Calculated properties

We ran r2SCAN+U on Co2CrOsO6 [R-3] and found that its volume per atom is 10.3 Å³ per atom.

We ran r2SCAN on Sr3RuSb3 [C2/m] and found that its volume per atom is 30.8 Å³ per atom.

When ordered Ga0.8Al0.2P0.4As0.6 [Imm2, orthorhombic] (-1.2% equibiaxial strain in (010)) is calculated with PBEsol, the volume per atom is 21.3 Å³ per atom.

We ran r2SCAN+U on CrCuAsO6 [P4_2nm, tetragonal] and found that its volume per atom is 9.4 Å³ per atom.

We ran r2SCAN on strontium indium germanide (Sr3In9Ge2) [Immm, orthorhombic] and found that its volume per atom is 27.4 Å³ per atom.

When cesium copper vanadium oxide (Cs2CuVO5) [P2_1/m, monoclinic] is calculated with r2SCAN+U, the volume per atom is 20.2 Å³ per atom.

When C12H24N6O6S4 [P-1, triclinic] is calculated with r2SCAN+rVV10, the volume per atom is 9.6 Å³ per atom.

When In2SiS [P3m1, trigonal] is calculated with r2SCAN, the volume per atom is 27.5 Å³ per atom.

We ran LDA on C10H4Cl4N2O2 [C2/c, monoclinic] (P = 3 GPa) and found that its volume per atom is 10.8 Å³ per atom. When C10H4Cl4N2O2 (C2/c) at ambient pressure is measured, the volume is 13.57 Å³/atom (173 K, diffraction).

When SnHgK2S2Te2 [Fmm2, orthorhombic] is calculated with PET-MAD-S 1.6 (machine-learned potential), the volume per atom is 37.5 Å³ per atom.

We ran r2SCAN on Bi2IrO6 [P42/mnm] and found that its volume per atom is 14.1 Å³ per atom.

We ran r2SCAN+rVV10 on magnesium tin antimonide (Mg7Sn2Sb2) [R-3m, rhombohedral] and found that its volume per atom is 25.7 Å³ per atom.

We ran PBEsol on the Zr-Pt-Ag compound ZrPtAg2 [Cmcm, orthorhombic] and found that its volume per atom is 17.4 Å³ per atom.

We ran LDA on r-BN [R3m] (+2% biaxial strain in the (0001) plane) and found that its volume per atom is 8.8 Å³ per atom. As measured, unstrained BN (F-43m) has a volume of 5.91 Å³/atom (diffraction).

When K3SbO3 [P2_13, cubic] is calculated with r2SCAN, the volume per atom is 20.9 Å³ per atom. Measurements on it find a volume of 20.81 Å³/atom (293 K, diffraction).

When RbAsS3 [P2_1, monoclinic] is calculated with r2SCAN+rVV10, the volume per atom is 27.4 Å³ per atom.

We ran HSE06+D3 on AgNCO [Cmcm, orthorhombic] (-2% equibiaxial strain in (100)) (remark: doubtful: it relaxed to a cell whose proportions differ from the given one's by over 8%) and found that its volume per atom is 16.0 Å³ per atom.

We ran HSE06 on PtAu5 [C2/m] (at 4 GPa) and found that its volume per atom is 16.7 Å³ per atom.

We ran r2SCAN on HfRe2 [P63/mmc] and found that its volume per atom is 17.1 Å³ per atom.

We ran HSE06 on In7N2P4As [R3m, rhombohedral] (-0.75% axial strain in the [11-20] direction) and found that its volume per atom is 22.9 Å³ per atom.

When gadolinium yttrium sulfide (Gd2Y3S6) [C2/m, monoclinic] is calculated with r2SCAN, the volume per atom is 23.2 Å³ per atom.

We ran r2SCAN+rVV10 on ordered AgTa0.75Nb0.25O3 [Im-3m, cubic] and found that its volume per atom is 12.3 Å³ per atom.

When barium gold gallium silicide (Ba2Au4GaSi3) [P-4m2, tetragonal] is calculated with r2SCAN, the volume per atom is 21.6 Å³ per atom.

When strontium vanadium oxide (SrV6O11) [Cc, monoclinic] is calculated with r2SCAN+U, the volume per atom is 10.6 Å³ per atom. Experimentally, SrV6O11 (P63/mmc) has a volume of 10.70 Å³/atom (diffraction).